* ilmenite-type zinc metatitanate [R$\bar{3}$, #148], O vacancy: DD-RSH-CAM (remark: further charges may be stable) ε(2+/0) − E$_{v}$ 4.20 eV, E$_{c}$ − ε(2+/0) 1.86 eV, acceptor ionization energy (0/-) 4.37 eV
* Cu$_{2}$ZnGeTe$_{4}$ [I$\bar{4}$, #82], (110)-plane biaxial strain: +0.5%: r2SCAN+SOC calculated E$_{g}$ 0.00 eV
* SrAgF4 [C2/m], at 300 K: DFT (r2SCAN) single-grain lattice thermal conductivity κ$_{l}$ (a axis, 100 nm grain) 2.2 W/m·K, κ$_{L}$ along b in a single 100 nm grain 2.2 W/m·K, single-grain lattice thermal conductivity κ$_{l}$ (c axis, 100 nm grain) 2.5 W/m·K
* CaCd5As4 [P-3m1]: BLYP V/N 25.6 A^3/atom
* FrCu$_{2}$BrCl$_{2}$ [P2$_{1}$/m, #11]: r2SCAN+rVV10 shifted to the HSE06 gap energy at which direct absorption first reaches 1 per micrometre 3.59 eV, calculated excess of the optical onset over the energy gap 0.32 eV, energy at which direct absorption first reaches 10 per micrometre 5.34 eV, optical absorption coefficient for vertical transitions at a wavelength of 589 nm 0.00 per μm, ideal solar cell efficiency for a 0.5 μm thick absorber with direct absorption only 1.3 %
* Ag$_{3}$CoF$_{6}$ [Immm, #71]: r2SCAN+U formation energy per atom -1.50 eV atom⁻¹
* Li$_{2}$In$_{2}$GeS$_{6}$ [Cc, #9]: r2SCAN0 calculated E$_{g}$ 4.13 eV [observed: band gap = 3.45 eV (powder)]
* Zr$_{3}$Ta$_{2}$C$_{5}$ [R$\bar{3}$m, #166], Si at an interstitial site: DFT (r2SCAN) Si binding energy (one added atom) -5.35 eV, lattice volume expansion due to a single silicon interstitial 18.0 Å^3, total magnetic moment of the cell with one extra Si atom relative to the pristine cell 0.00 μ_B
* half-Heusler TiRhSb: DFT (r2SCAN) calculated minimum direct energy gap 1.84 eV
* SrCa$_{2}$RhIn [P4/mmm, #123]: DFT (r2SCAN) EFG tensor eigenvalue V$_{zz}$ for Rh -16.8 ×10²¹ V/m², EFG asymmetry parameter η at the Rh site 0.00
* Sr2Pd4GeAs3 [P-4m2]: DFT (r2SCAN) shear modulus 29.1 GPa, Young's modulus E 79.1 GPa, Poisson ratio 0.36, theoretical density 7.51 g/cc, modulus of hydrostatic compression 94.2 GPa, universal anisotropic index 0.26
* strontium manganese pyrophosphate [P2$_{1}$/c, #14], evaluated at temperature T = 600 K: r2SCAN+U frequency below which phonons contribute 50% of κ$_{L}$ in 100 nm grains 56 cm⁻¹, frequency below which phonons contribute 90% of κ$_{L}$ in 100 nm grains 166 cm⁻¹
* gadolinium stannate [C2/m, #12]: DFT-PBEsol magnetization M 1.27 Bohr magnetons per atom
* LiIn(CO$_{3}$)$_{2}$ [R$\bar{3}$, #148]: r2SCAN shifted to the HSE06 gap refractive index at 589 nm (E ⊥ c) 1.81, refractive index along the c axis at 589 nm 1.59
* niobium diselenide [P6$_{3}$/mmc, #194], N-for-Se substitution (site 1 of 2), 3.12% N doping: r2SCAN+D3(BJ) unit-cell parameter a 3.464 Å, c-axis lattice parameter 25.00 Å, average bond length at the dopant site (3 nearest neighbors) 2.005 Å, lattice volume change on a per-atom basis -0.478 %
* Ba$_{4}$CuNiTi$_{2}$O$_{12}$ [Cm, #8], compare: mixture: DFT-PBEsol V$_{PBEsol}$ 12.82 A^3/atom, PBEsol formation enthalpy ΔH$_{f}$ at 0 K -2.399 eV atom⁻¹, maximum atomic moment m$_{max}$ at the PBEsol level 0.36 μ_B
* LiPtRhO$_{4}$ [Imma, #74]: DD-RSH-CAM with spin-orbit coupling calculated E$_{g}$ 3.89 eV
* Hf$_{2}$RuGe$_{2}$ [P4/mbm, #127]: DFT (r2SCAN) unit-cell parameter a 6.419 Å, c-axis lattice parameter 4.129 Å, theoretical density 11.78 g/cc, average distance from each atom to its closest neighbor 2.568 Å
* calcium pyrotantalate [Cmc2$_{1}$, #36], free carriers (electrons): HSE06 + SOC Seebeck coefficient α for a doping density of 1e+18/cm³ at 600 K -566 uV/K, Seebeck coefficient α for a doping density of 1e+19/cm³ at 600 K -369 uV/K, Seebeck coefficient α for a doping density of 1e+20/cm³ at 600 K -178 uV/K, Seebeck coefficient α for a doping density of 1e+21/cm³ at 600 K -45 uV/K
* ZrV2Se4 [Cm]: DFT (r2SCAN) stiffness coefficient c$_{11}$ 118 GPa, stiffness coefficient c$_{12}$ 33.0 GPa, stiffness coefficient c$_{13}$ 39.4 GPa, stiffness coefficient c$_{22}$ 119 GPa, stiffness coefficient c$_{23}$ 40.2 GPa, stiffness coefficient c$_{33}$ 122 GPa
* La2ZnGa [P4/mmm]: DFT (r2SCAN) number of electrons in occupied 5d states per La atom 2.4, centroid of the occupied La 5d PDOS (E$_{F}$ = 0) -1.70 eV, number of electrons in occupied 4f states per La atom 0.2, centroid of the occupied La 4f PDOS (E$_{F}$ = 0) -0.93 eV, number of electrons in occupied 3d states per Zn atom 9.9, centroid of the occupied Zn 3d PDOS (E$_{F}$ = 0) -7.21 eV
* CaAsP [Cc, #9]: DFT (r2SCAN) bandgap pressure coefficient α$_{P}$ -44.1 meV/GPa, calculated band gap volume deformation potential 1.85 eV, calculated direct band gap deformation potential ∂E$_{g}$,dir/∂ln V 0.89 eV, modulus of hydrostatic compression 41.9 GPa
* hexagonal zinc indium sulfide [P$\bar{3}$m1, #164]: r2SCAN+rVV10 shifted to the HSE06 gap refractive index at 589 nm (E ⊥ c) 2.59, refractive index along the c axis at 589 nm 2.66 [observed: ZnIn2S4 (R3m): refractive index = 2.5 (single crystal, at 480 nm, interference fringes at 10 micrometre wavelength)]
* KBe$_{4}$P$_{3}$ [P$\bar{4}$3m, #215], (310)-oriented surface: DFT (r2SCAN) surface energy γ 0.51 J m-2